alpha-tungsten carbide | r2SCAN0 | atomic volume 10.2 Å^3/atom; vs experiment: volume 10.38 Å³/atom (diffraction)
Fe₄Ga₃Ge (R3, rhombohedral) | PBEsol | atomic volume 12.5 Å^3/atom
Ni4GeSi (P4mm) | r²SCAN | atomic volume 11.7 Å^3/atom
Cr₃Ir₇ (Amm2, orthorhombic) | r²SCAN | atomic volume 13.7 Å^3/atom
LaY₂InO (P4/mmm, tetragonal) | r²SCAN | atomic volume 23.4 Å^3/atom
K₃NiO₂ (P4₂/mnm, tetragonal) | PBEsol | atomic volume 20.7 Å^3/atom; vs experiment: K3NiO2 (P41212): volume 21.34 Å³/atom (diffraction)
Tl₂MnU₂Se₆ (C2/m, monoclinic) | r2SCAN+rVV10 | atomic volume 29.9 Å^3/atom
Co₂Ni₃Cu₂ (I4mm, tetragonal) | EAM (force field) | atomic volume 11.2 Å^3/atom
Sr₂Pt₃AlGe₄ (P4̄m2, tetragonal) | r²SCAN | atomic volume 19.8 Å^3/atom
CeNiBr₆ (P3̄1m, trigonal) | r2SCAN+U+rVV10 | atomic volume 31.4 Å^3/atom
ZrAgGe2 (P4/nmm) | PET-MAD-S 1.6 (machine-learned potential) | atomic volume 18.1 Å^3/atom
ordered Hf₂.₅Zr₀.₅C (C2/m, monoclinic) | HSE06 | atomic volume 18.5 Å^3/atom